When HfTaNbC3 (I4mm) is calculated with PET-OMAD-S (machine-learned potential), the Hill-averaged shear modulus GH is 160.0 GPa, the Young's modulus (Voigt–Reuss–Hill average) is 400.6 GPa, the C11 is 474.4 GPa, the C12 is 227.6 GPa, the C13 is 105.4 GPa and the C33 is 599.4 GPa.
When Rb2PdAgF6 (I4/mmm) is calculated with PET-MAD-S 1.6 (machine-learned potential), the Hill-averaged shear modulus GH is 19.86 GPa, the Young's modulus (Voigt–Reuss–Hill average) is 53.85 GPa, the C11 is 86.96 GPa, the C12 is 58.88 GPa, the C13 is 40.02 GPa and the C33 is 107.4 GPa.
We ran SevenNet-l3i5 (machine-learned potential) on WMo3 (P2/m) and found that its Hill-averaged shear modulus GH is 53.67 GPa, its Young's modulus (Voigt–Reuss–Hill average) is 151.3 GPa, its isotropic Poisson ratio (VRH) is 0.410, its longitudinal wave speed cL in a polycrystal is 5.361 km s⁻¹, its S-wave velocity of the polycrystalline material is 2.095 km s⁻¹ and its θD from the mean sound velocity is 280.5 K.
We ran PET-OMAD-S (machine-learned potential) on In2PN (P-4m2) and found that its Hill-averaged shear modulus GH is 39.25 GPa, its Young's modulus (Voigt–Reuss–Hill average) is 103.0 GPa, its C11 is 170.2 GPa, its C12 is 36.14 GPa, its C13 is 70.47 GPa and its C33 is 125.4 GPa.
We ran MACE-MPA-0 (machine-learned potential) on YTi2CoH6 (Amm2) and found that its Hill-averaged shear modulus GH is 45.27 GPa, its Young's modulus (Voigt–Reuss–Hill average) is 119.5 GPa, its isotropic Poisson ratio (VRH) is 0.320, its longitudinal wave speed cL in a polycrystal is 5.959 km s⁻¹, its S-wave velocity of the polycrystalline material is 3.065 km s⁻¹ and its θD from the mean sound velocity is 498.8 K.
We ran GGA-PBEsol on zinc-blende HgSe (F-43m) and found that its Hill-averaged shear modulus GH is 14.20 GPa, its Young's modulus (Voigt–Reuss–Hill average) is 39.01 GPa, its C11 is 61.24 GPa, its C12 is 46.54 GPa, its C44 is 22.02 GPa and its highest zone-center phonon frequency of the computed cell is 166.2 cm-1. As measured, it has a shear modulus of 14.8 GPa (isotropic average of measured elastic constants), a C11 of 69 GPa (0 K, 10 MHz ultrasonic pulse-echo), a C12 of 43.1 GPa (single crystal, 298 K) and a C44 of 22.01 GPa (300 K, 10 MHz ultrasonic pulse-echo).
When CaPbS2 (P4/mmm) is calculated with PET-OMAD-S (machine-learned potential), the Hill-averaged shear modulus GH is 31.26 GPa, the Young's modulus (Voigt–Reuss–Hill average) is 79.18 GPa, the highest zone-center phonon frequency of the computed cell is 188.3 cm-1, the ΔH_mix relative to CaS (Fm-3m) and PbS (Fm-3m) is 16.91 meV/atom, the isotropic Poisson ratio (VRH) is 0.267 and the longitudinal wave speed cL in a polycrystal is 4.292 km s⁻¹.
When ScInN2 (P4/mmm) is calculated with GGA-PBEsol, the Hill-averaged shear modulus GH is 120.8 GPa, the Young's modulus (Voigt–Reuss–Hill average) is 300.2 GPa, the highest zone-center phonon frequency of the computed cell is 509.6 cm-1, the ΔH_mix relative to ScN (Fm-3m) and InN (Fm-3m) is 76.09 meV/atom, the isotropic Poisson ratio (VRH) is 0.243 and the longitudinal wave speed cL in a polycrystal is 7.378 km s⁻¹.
When layered LiCoO2 is calculated with GGA-PBEsol, the Hill-averaged shear modulus GH is 92.11 GPa, the Young's modulus (Voigt–Reuss–Hill average) is 231.9 GPa, the C11 is 369.3 GPa, the C12 is 113.5 GPa and the C13 is 75.89 GPa. Measurements on LiCoO2 (R-3m) find a shear modulus of 80 GPa (pulse-echo ultrasound) and a Young's modulus of 191 GPa (nanoindentation).
We ran PET-OMAD-S (machine-learned potential) on MoSTe (F-43m) and found that its Hill-averaged shear modulus GH is 15.62 GPa, its Young's modulus (Voigt–Reuss–Hill average) is 43.27 GPa, its C11 is 77.28 GPa, its C12 is 55.33 GPa, its C44 is 19.80 GPa and its isotropic Poisson ratio (VRH) is 0.385.
We ran GGA-PBEsol on chalcopyrite-type ZnSnSb2 and found that its Hill-averaged shear modulus GH is 23.66 GPa, its Young's modulus (Voigt–Reuss–Hill average) is 60.83 GPa, its C11 is 68.53 GPa, its C12 is 36.96 GPa, its C13 is 36.18 GPa and its C33 is 69.50 GPa.
When B1 YP is calculated with r²SCAN, the Hill-averaged shear modulus GH is 63.58 GPa, the Young's modulus (Voigt–Reuss–Hill average) is 154.2 GPa, the C11 is 206.0 GPa, the C12 is 30.95 GPa, the C44 is 51.22 GPa and the isotropic Poisson ratio (VRH) is 0.212.
When YPb3S4 (Pm-3m) is calculated with PET-OMAD-S (machine-learned potential), the Hill-averaged shear modulus GH is 20.88 GPa, the Young's modulus (Voigt–Reuss–Hill average) is 56.34 GPa, the highest zone-center phonon frequency of the computed cell is 172.6 cm-1, the ΔH_mix relative to YS (Fm-3m) and PbS (Fm-3m) is 68.94 meV/atom, the isotropic Poisson ratio (VRH) is 0.349 and the longitudinal wave speed cL in a polycrystal is 3.553 km s⁻¹.
When TiC (Fm-3m) (in the unit cell of ZrC) is calculated with PET-MAD-S 1.6 (machine-learned potential), the Hill-averaged shear modulus GH is 88.14 GPa, the Young's modulus (Voigt–Reuss–Hill average) is 207.4 GPa, the C11 is 151.4 GPa, the C12 is 84.45 GPa, the C44 is 164.7 GPa and the isotropic Poisson ratio (VRH) is 0.176. In experiments on unstrained TiC (NaCl type, Fm-3m), the Poisson's ratio is 0.191 (293 K). In experiments on unstrained TiC (cubic, Fm-3m), the Young's modulus is 448 GPa. In experiments on unstrained TiC (face centered cubic, Fm-3m), the shear modulus is 186 GPa.
When D022 TaAl3 (I4/mmm) is calculated with PET-OMAD-S (machine-learned potential), the Hill-averaged shear modulus GH is 82.75 GPa, the Young's modulus (Voigt–Reuss–Hill average) is 202.6 GPa, the C11 is 209.3 GPa, the C12 is 114.3 GPa, the C13 is 46.52 GPa and the C33 is 269.3 GPa.
When CoNiSi4 (P4/mmm) is calculated with PET-OMAD-S (machine-learned potential), the Hill-averaged shear modulus GH is 79.04 GPa, the Young's modulus (Voigt–Reuss–Hill average) is 205.6 GPa, the highest zone-center phonon frequency of the computed cell is 422.2 cm-1, the ΔH_mix relative to CoSi2 (Fm-3m) and NiSi2 (Fm-3m) is -47.91 meV/atom, the isotropic Poisson ratio (VRH) is 0.301 and the longitudinal wave speed cL in a polycrystal is 7.427 km s⁻¹.
We ran GGA-PBEsol on Rb3W (Fm-3m) and found that its Hill-averaged shear modulus GH is 3.69 GPa, its Young's modulus (Voigt–Reuss–Hill average) is 9.80 GPa, its highest zone-center phonon frequency of the computed cell is 75.99 cm-1 and its isotropic Poisson ratio (VRH) is 0.327.
We ran PET-OMAD-S (machine-learned potential) on Ga2SbP (P-4m2) and found that its Hill-averaged shear modulus GH is 34.06 GPa, its Young's modulus (Voigt–Reuss–Hill average) is 86.15 GPa, its highest zone-center phonon frequency of the computed cell is 320.1 cm-1, its ΔH_mix relative to GaSb (F-43m) and GaP (F-43m) is 59.75 meV/atom, its isotropic Poisson ratio (VRH) is 0.265 and its longitudinal wave speed cL in a polycrystal is 4.589 km s⁻¹.
We ran GFN1-xTB (tight binding) on zinc-blende GeC (F-43m) and found that its Hill-averaged shear modulus GH is 108.5 GPa, its Young's modulus (Voigt–Reuss–Hill average) is 265.1 GPa, its enthalpy of mixing ΔH_mix with respect to pure Fd-3m germanium and Fd-3m carbon is 1050 meV/atom, its isotropic Poisson ratio (VRH) is 0.222, its longitudinal wave speed cL in a polycrystal is 7.323 km s⁻¹ and its S-wave velocity of the polycrystalline material is 4.379 km s⁻¹.
We ran PET-OMAD-S (machine-learned potential) on Co3NiSi8 (Pm-3m) and found that its Hill-averaged shear modulus GH is 81.89 GPa, its Young's modulus (Voigt–Reuss–Hill average) is 213.8 GPa, its highest zone-center phonon frequency of the computed cell is 406.7 cm-1, its ΔH_mix relative to CoSi2 (Fm-3m) and NiSi2 (Fm-3m) is -34.09 meV/atom, its isotropic Poisson ratio (VRH) is 0.305 and its longitudinal wave speed cL in a polycrystal is 7.591 km s⁻¹.
We ran PET-OMat-S (machine-learned potential) on CdBi2O6 (P-31m) and found that its Hill-averaged shear modulus GH is 34.40 GPa, its Young's modulus (Voigt–Reuss–Hill average) is 91.44 GPa, its C11 is 181.9 GPa, its C12 is 101.5 GPa, its C13 is 52.72 GPa and its C33 is 94.80 GPa.
We ran PET-OMAD-S (machine-learned potential) on RbKBr2 (P4/mmm) and found that its Hill-averaged shear modulus GH is 7.32 GPa, its Young's modulus (Voigt–Reuss–Hill average) is 18.77 GPa, its highest zone-center phonon frequency of the computed cell is 101.5 cm-1, its ΔH_mix relative to KBr (Fm-3m) and RbBr (Fm-3m) is 7.094 meV/atom, its isotropic Poisson ratio (VRH) is 0.282 and its longitudinal wave speed cL in a polycrystal is 2.779 km s⁻¹.
When CuAl2 (Cmcm) is calculated with PET-OMAD-S (machine-learned potential), the Hill-averaged shear modulus GH is 33.39 GPa, the Young's modulus (Voigt–Reuss–Hill average) is 89.91 GPa, the isotropic Poisson ratio (VRH) is 0.346, the longitudinal wave speed cL in a polycrystal is 5.557 km s⁻¹, the S-wave velocity of the polycrystalline material is 2.695 km s⁻¹ and the θD from the mean sound velocity is 372.8 K. Experiment gives CuAl2 (I4/mcm) a shear modulus of 41.4 GPa (4.2 K, ultrasonic pulse-echo), a Poisson's ratio of 0.34 (4.2 K, ultrasonic pulse-echo) and a Debye temperature of 402 K (single crystal, from elastic constants, pulse-echo-overlap elastic constants at 4.2 K). Experiment gives CuAl2 (theta phase, I4/mcm) a Young's modulus of 109.9 GPa (4.2 K, pulse-echo-overlap ultrasound).
When zinc-blende CdS (F-43m) is calculated with PET-OMAD-S (machine-learned potential), the Hill-averaged shear modulus GH is 16.64 GPa, the Young's modulus (Voigt–Reuss–Hill average) is 45.69 GPa, the C11 is 72.29 GPa, the C12 is 53.92 GPa, the C44 is 24.75 GPa and the highest zone-center phonon frequency of the computed cell is 279.1 cm-1. Experimentally, CdS (P63mc) has a Young's modulus of 42 GPa. Experimentally, CdS (hexagonal, P63mc) has a shear modulus of 15 GPa (293 K, polycrystal average from single-crystal data).